With HSE06, we obtain for triclinic MgMn5Cr(PO4)6 in P1 a theoretical VBM–CBM gap of 3.05 eV.

Measurements on GaAlO3 (alloy, R-3c) find a band gap of 6.45 eV (film, XPS energy-loss onset). With CAM-B3LYP+SOC, we obtain for rhombohedral GaAlO3 in R3c a theoretical VBM–CBM gap of 9.15 eV.

Calculations on triclinic CeBN2 in P-1 with HSE06 yield a theoretical VBM–CBM gap of 2.13 eV.

With r²SCANh, we obtain for tetragonal TlCu4Mg8Al3Se16 in P-4m2 a theoretical VBM–CBM gap of 1.69 eV.